MgIn2O4 (spinel, Fd-3m, 56 atoms per cell) | measured | unit cell volume 684 Å³
Mg3Sb2 (trigonal A-type La2O3 structure, P-3m1, 5 atoms per cell, 298 K) | measured | unit cell volume 131 Å³
Sr3NiIrO6 (rhombohedral K4CdCl6-type spin chain, R-3c, hexagonal axes, Z = 6, powder, 2 K, hexagonal setting, neutron diffraction) | measured | unit cell volume 893 Å³
Sm3Te4 (Th3P4 type, I-43d, 28 atoms per cell) | measured | unit cell volume 859 Å³
Na2H14C6S2Cl2O9 (C2/c, Z = 4, 293 K, diffraction) | measured | unit cell volume 1580 Å³
CeN (NaCl type, Fm-3m, Z = 4) | measured | unit cell volume 126 Å³
La2O3 (La2O3 type, P-3m1, Z = 1) | measured | unit cell volume 83 Å³
CdH16C6Br4N2O (P212121, 120 atoms per cell, 296 K, diffraction) | measured | unit cell volume 1390 Å³
Sr4Bi3 (I-43d, 28 atoms per cell, diffraction) | measured | unit cell volume 1030 Å³
CdGa2Te4 (I-4, Z = 2, diffraction) | measured | unit cell volume 438 Å³
NaNO3 (R-3c, hexagonal axes, Z = 6, 293 K, diffraction) | measured | unit cell volume 374 Å³
In (tetragonal, I4/mmm, 2 atoms per cell) | measured | unit cell volume 52 Å³
BaHo2CoO5 (Pnma, 36 atoms per cell, diffraction) | measured | unit cell volume 495 Å³
Nd3MnBi5 (P63/mcm, Z = 2, 193 K, diffraction) | measured | unit cell volume 506 Å³
Er2Ni3B6 (Cmmm, 22 atoms per cell) | measured | unit cell volume 230 Å³
GdSb (Fm-3m, 8 atoms per cell) | measured | unit cell volume 241 Å³
GdH9C6O9 (P21, Z = 2, 150 K, diffraction) | measured | unit cell volume 489 Å³
AgSb2F12 (P-1, 15 atoms per cell, diffraction) | measured | unit cell volume 220 Å³
KHC3S2O4F6 (C2/c, Z = 8, 294 K, diffraction) | measured | unit cell volume 1900 Å³
NdOs4Sb12 (filled skutterudite, Im-3, 34 atoms per cell) | measured | unit cell volume 804 Å³
W2O7 (Fd-3m, 72 atoms per cell, diffraction) | measured | unit cell volume 1060 Å³
MoC (B1, Fm-3m, Z = 4) | measured | unit cell volume 77 Å³
SrHo2CuO5 (Pnma, Z = 4, diffraction) | measured | unit cell volume 478 Å³
Gd2Zr2O7 (pyrochlore, Fd-3m, 88 atoms per cell) | measured | unit cell volume 1160 Å³